First-principles data

crystal & symmetry & functional & result & measured \\
\hline
cubic BaCl2 & - & DFT-r2SCAN & electronic contribution to the dielectric constant 2.77; frequency of the lowest-lying optic mode at the zone centre 128 cm^-1; highest zone-centre vibrational frequency including the LO shift 205 cm^-1; average frequency ω_avg of the polar lattice vibrations 128 cm^-1 & - \\
Ba3In2WO9 & P-3m1 & DFT-r2SCAN & electronic contribution to the dielectric constant 4.49; frequency of the lowest-lying optic mode at the zone centre 34 cm^-1; highest zone-centre vibrational frequency including the LO shift 824 cm^-1 & - \\
SnICl & P21/m & DFT-r2SCAN & electronic contribution to the dielectric constant 5.90 & - \\
Hg1 I4 Na2 & I-42m & DFT-r2SCAN & electronic contribution to the dielectric constant 3.57 & - \\
Bi1 Ga1 O3 & Pc & DFT-r2SCAN & electronic contribution to the dielectric constant 5.04; frequency of the lowest-lying optic mode at the zone centre 54 cm^-1; highest zone-centre vibrational frequency including the LO shift 721 cm^-1; average frequency ω_avg of the polar lattice vibrations 90 cm^-1 & - \\
Br2 O3 Te1 Zn2 & Pccn & DFT-r2SCAN & electronic contribution to the dielectric constant 3.77 & - \\
Li2 O4 Sr1 Ti1 & I-42m & DFT-r2SCAN & electronic contribution to the dielectric constant 3.43; frequency of the lowest-lying optic mode at the zone centre 180 cm^-1; highest zone-centre vibrational frequency including the LO shift 814 cm^-1 & - \\
B3 Ca4 Na1 O9 & P1 & DFT-r2SCAN & electronic contribution to the dielectric constant 2.89; lowest optic-mode frequency ω_opt,min 104 cm^-1; highest zone-centre vibrational frequency including the LO shift 1391 cm^-1; reciprocal effective permittivity for polarons (1/ε∞ − 1/ε0) 0.241 & - \\
Li2 O7 Sr1 Ta2 & I4/mmm & DFT-r2SCAN & electronic contribution to the dielectric constant 4.24; lowest optic-mode frequency ω_opt,min 72 cm^-1; highest zone-centre vibrational frequency including the LO shift 838 cm^-1 & - \\
ordered K0.5Na0.5Cl & I4_1/amd & DFT-r2SCAN & electronic contribution to the dielectric constant 2.34 & - \\
O2 Te1 & P2_12_12_1 & DFT-r2SCAN & electronic contribution to the dielectric constant 4.79 & O2 Te1 (alpha, tetragonal paratellurite, P41212): electronic permittivity 5.38 (single crystal, along c, 300 K, FT-IR reflectance) \\
Ge2 S2 Sb2 Se2 Te1 & P-3m1 & DFT-r2SCAN & electronic contribution to the dielectric constant 28.32 & - \\